Computed values

With r²SCAN, we obtain for CuCo2Ge2 (Pnma, orthorhombic) a bulk modulus B0 of 145 GPa.
Calculations on CoTi2NbS6 (R-3) with r²SCAN yield a bulk modulus B0 of 68 GPa.
With r²SCAN, we obtain for Ru2TaSc (P4/mmm, tetragonal) a bulk modulus B0 of 203 GPa.
With r2SCAN+U, we obtain for Ti2VO4 (C2221) a bulk modulus B0 of 167 GPa.
With r2SCAN+rVV10, we obtain for CuMgInTe3 (Cm) a bulk modulus B0 of 46 GPa.
Experiment gives AgI (P63mc) a bulk modulus of 24 GPa (β). Calculations on β-silver iodide (P63mc, hexagonal) with SCAN yield a bulk modulus B0 of 29 GPa.
With r²SCAN, we obtain for CaSr2Si2O7 (P-421m, tetragonal) a bulk modulus B0 of 71 GPa.
When Fe4O5 (Cmcm) is measured, the bulk modulus is 188 GPa (high-pressure Fe4O5, powder, 300 K, synchrotron XRD in diamond-anvil cell). Calculations on Fe4O5 (Cmcm, orthorhombic) with r2SCAN+U yield a bulk modulus B0 of 189 GPa.